Computed values

ZrPtAl in P-62c was studied in PBEsol with spin–orbit coupling, where its plasma energy (a) equals 1.1 eV and its plasma energy (c) equals 2.7 eV.
Within r²SCAN+rVV10 shifted to the HSE06 gap, C7H13ClN2O in P-1 is found to have an onset of direct absorption at 1 per μm of 4.37 eV, a calculated onset above band gap of 0.17 eV, an onset of direct absorption at 10 per μm of 4.37 eV, a direct absorption at 589 nm of 0.00 per μm and an efficiency of an ideal solar cell 0.5 μm thick by direct absorption of 0.0 %.
Within r2SCAN meta-GGA, PrAgSn in P63mc is found to have a states at Fermi level with spin-orbit coupling of 0.13 per eV per atom.
Within r2SCAN meta-GGA, alpha-NiS in P63/mmc is found to have a field gradient Vzz (Ni) of 0.31 ×10²¹ V/m², a field gradient's asymmetry (Ni) of 0.00, a quadrupole coupling size (Ni) of 1.20 MHz, a highest NQR line (Ni) of 0.599 MHz, a field gradient Vzz (S) of -3.01 ×10²¹ V/m² and a field gradient's asymmetry (S) of 0.00.
Within r2SCAN meta-GGA, Y5TiN6 in C2/m is found to have an elastic constant (C44) of 135 GPa, an elastic constant (C55) of 136 GPa, an elastic constant (C66) of 133 GPa, an elastic constant (C15) of -0.5 GPa, an elastic constant (C25) of -0.7 GPa and an elastic constant (C35) of 0.6 GPa.
TiVRh2 in Amm2 was studied in r2SCAN meta-GGA, where its resistivity times mean free path along worst axis equals 26.2 ×10⁻¹⁶ Ω m².
Within r2SCAN meta-GGA, Lu2TiO5 in Pnma is found to have a mean Bader basin volume (Lu) of 11.9 Å³, a mean Bader basin volume (Ti) of 7.0 Å³ and a mean Bader basin volume (O) of 13.5 Å³.
Within r²SCAN with HSE06 band edges, interstitial H in Ca3Ge2As4 in P21/c (remark: further charges may be stable) is found to have a transition level above valence band (+1/-1) of 0.86 eV and a transition level below conduction band (+1/-1) of 0.36 eV.
A neutral Pd monovacancy in MgPdGa in P-6m2 (36-atom simulation cell, with respect to the elemental phases) was studied in OFR2 (remark: doubtful: it includes the strain energy of another functional's geometry), where its formation energy equals 2.05 eV.
The (111) surface plane of Co7ZnN2 in Fm-3m was studied in r2SCAN meta-GGA, where its surface energy equals 1.99 J/m².
The (211) surface plane of Co3CuAl4 in Im-3m was studied in r2SCAN meta-GGA, where its surface energy equals 2.26 J/m².
Within HSE06 hybrid DFT, substitutional Pt on the Au site in K5AuO2Te in P4/mmm (substituted fraction x = 1/4) is found to have a calculated gap between filled and empty levels of 1.808 eV, a net spin moment of the cell of 1 μB and a largest spin moment on one atom of 0.581 μB.
Substitutional Nb on the Hf site in Hf3GeO8 in I-42m (4d position, fractional coordinates 0, 0.5, 0.25) was studied in r²SCAN with HSE06 band edges (remark: further charges may be stable), where its transition level above valence band (+1/0) equals 3.90 eV, its transition level below conduction band (+1/0) equals 2.48 eV and its transition level above valence band (0/-1) equals 4.45 eV.
Within r²SCAN+rVV10, LaRh4Bi12 in Im-3 is found to have a nearest neighbours (Rh–Bi) of 2.72 Å and a nearest neighbours (La–Bi) of 3.61 Å.
Hf2TaNbN4 in P3m1 was studied in rev-vdW-DF2 (remark: doubtful: it includes the strain energy of another functional's geometry), where its formation energy equals -1.71 eV per atom.
C12H28O4P2PtS4 in P-1 was studied in r²SCAN+rVV10, where its elastic constant (C11) equals 16.4 GPa, its elastic constant (C12) equals 4.6 GPa, its elastic constant (C13) equals 3.0 GPa, its elastic constant (C22) equals 17.9 GPa, its elastic constant (C23) equals 11.5 GPa and its elastic constant (C33) equals 17.4 GPa.
VNbMoP3 in R3 was studied in HSE06 hybrid DFT, where its lowest optical phonon at the zone centre (negative if imaginary) equals 210.7 cm⁻¹.
scheelite-type GdVO4 was studied in r2SCAN meta-GGA, where its electron mass (in the ab plane) equals 2.7 m_e and its electron mass (along c) equals 28 m_e.
BaSr3Ni in Pmn21 was studied in r²SCAN+rVV10, where its layer spacing in the crystal equals 7.41 Å and its shortest contact between layers equals 4.30 Å.
V2SiSe5 in Cm was studied in r²SCAN+rVV10 (remark: the magnetic order is undecided), where its largest atomic moment equals 1.88 μB, its magnetisation equals 0.20 T, its size of the spin polarisation at Fermi level equals 84 % and its lead of parallel spins over the best other order equals -3 meV per magnetic atom.
Mobile electrons in ordered In0.875Al0.125Sb in F-43m was studied in HSE06 with spin–orbit coupling, where its Seebeck coefficient at 900 K (doping 1e+18 per cm³) equals -200 μV/K and its Seebeck coefficient at 900 K (doping 1e+19 per cm³) equals -137 μV/K.
C10H8MnN14 in P-1 was studied in r²SCAN+rVV10, where its calculated least direct gap equals 1.62 eV.
Within AM05, SrCuSeF in P4/nmm is found to have a volume of 18.0 Å³ per atom. When it is measured, the volume is 18.25 Å³/atom (diffraction).
Within MACE-MPA-0+D3(BJ) (machine-learned potential), Ga2Al3B3As8 in P-6m2 is found to have a formation energy of 0.41 eV per atom.